First-principles data

Be$_{2}$SiON$_{2}$ (space group Cmc2$_{1}$, #36) was studied in r2SCAN, harmonic, where its zero-point energy by r2SCAN equals 116.0 meV per atom and its vibrational entropy at 298 K by r2SCAN equals 42.6 J/(mol K). Within PBEsol, harmonic, at constant volume, CaNi2P2 (space group I4/mmm) is found to have a harmonic heat capacity at 298 K by PBEsol of 111.0 J/(mol K). TbRe$_{2}$AlC (space group Cmcm, #63) was studied in PET-OMat, quasi-harmonic to first order, at constant pressure, on a structure that the potential relaxed and DFT didn't, where its heat capacity at constant pressure at 300 K by a learned potential equals 109.0 J/(mol K). Within a learned potential, quasi-harmonic to first order, at constant pressure, on a structure that the potential relaxed and DFT didn't, La3Ce2Ru3Al2 (space group I213) is found to have a heat capacity at constant pressure at 300 K by a learned potential of 241 J/(mol K). Measurements on LaP (Fm-3m) find a heat capacity of 44.36 J/(mol K) (single crystal, 300 K, relaxation calorimetry). rock-salt LaP (space group Fm-3m) was studied in DFT-PBEsol, where its mean linear thermal expansion coefficient at 300 K equals 9.126 10⁻⁶/K, its mean Grüneisen parameter at 300 K equals 1.456, its heat capacity at constant pressure at 300 K equals 47.80 J/(mol K) and its entropy at 298.15 K equals 66.48 J/(mol K). Within PET-OMAD, harmonic (on a structure that the potential relaxed and DFT didn't), AgIn$_{2}$Te$_{3}$I (space group Cm, #8) (element: In) is found to have a ratio of the lowest phonon gap's upper edge to its lower (1 if there is no gap) by a learned potential of 1.19, a zero-point energy by a learned potential of 17.9 meV per atom, a vibrational entropy at 298 K by a learned potential of 344.4 J/(mol K), a harmonic heat capacity at 298 K by a learned potential of 170.8 J/(mol K) and a mean frequency of In's vibrations by a learned potential of 108 cm⁻¹. Within a learned potential, harmonic, on a structure that the potential relaxed and DFT didn't, LiBF4 (space group Cmcm) is found to have a zero-point energy by a learned potential of 83.5 meV per atom and a vibrational entropy at 298 K by a learned potential of 121.2 J/(mol K). BaNb$_{3}$O$_{6}$ (space group P-62m, #189) was studied in PET-MAD, harmonic, on a structure that the potential relaxed and DFT didn't, where its ratio of the lowest phonon gap's upper edge to its lower (1 if there is no gap) by a learned potential equals 1.03, its zero-point energy by a learned potential equals 65.1 meV per atom and its vibrational entropy at 298 K by a learned potential equals 188 J/(mol K).